r2SCAN meta-GGA gives vanadium aluminum carbide MAX phase a shear modulus G of 138.6 GPa and an E of 333 GPa. In experiments on it, the shear modulus is 116 GPa (polycrystal, ultrasonic speeds of sound) and the Young's modulus is 277 GPa (polycrystal, sound velocity).

r2SCAN+rVV10 predicts that Rb1 Se2 V1 in Fddd has a shear modulus G of 9 GPa and an E of 23 GPa.

DFT (PBE) gives La1 N2 V1 in P4/mmm a shear modulus G of 116 GPa and an E of 281 GPa.

r2SCAN meta-GGA predicts that Sc2MgCu2 in C2/m (no spin) has a shear modulus G of 20 GPa and an E of 55 GPa.

r2SCAN meta-GGA predicts that Ge1 Li1 Sc1 in P6̄2m has a shear modulus G of 57.2 GPa and an E of 135 GPa.

r2SCAN meta-GGA gives powellite (calcium molybdate) a shear modulus G of 40.8 GPa and an E of 105 GPa. In experiments on it, the shear modulus is 40 GPa (tetragonal, single crystal, 298 K, Hill average of single-crystal constants, adiabatic, ultrasonic pulse) and the Young's modulus is 103 GPa.

r2SCAN meta-GGA gives Ag2 Mg1 Pm1 in Fm3̄m a shear modulus G of 3.5 GPa and an E of 10.4 GPa.

r2SCAN+rVV10 predicts that Sr4Ag2C6Se5 in P321 has a shear modulus G of 37 GPa and an E of 94 GPa.

r2SCAN meta-GGA gives double perovskite La₂CoFeO₆ in R3̄ a shear modulus G of 76 GPa and an E of 201 GPa.

r2SCAN meta-GGA predicts that Be1 Fe1 Mn1 Si1 in F4̄3m (NSP calculation) has a shear modulus G of 109 GPa and an E of 284 GPa.

r2SCAN meta-GGA gives Ga1 Nb1 Ni1 in Cmcm a shear modulus G of 101 GPa and an E of 258 GPa.

r2SCAN+rVV10 gives Hg1 Po2 Ra1 in I4/mcm a shear modulus G of 18.3 GPa and an E of 46.2 GPa.

r2SCAN+rVV10 predicts that O6 Sb1 Sn1 Tl1 in P4̄2₁m has a shear modulus G of 72 GPa and an E of 191 GPa.

r2SCAN+rVV10 gives Be3 Cu1 Na2 P3 in P6₃mc a shear modulus G of 42 GPa and an E of 104 GPa.

r2SCAN+rVV10 predicts that actinium oxyiodide (AcOI) in P4/nmm has a shear modulus G of 23 GPa and an E of 54 GPa.

DFT (PBE) predicts that H1 N2 O2 Ti3 in P3̄m1 has a shear modulus G of 89 GPa and an E of 235 GPa.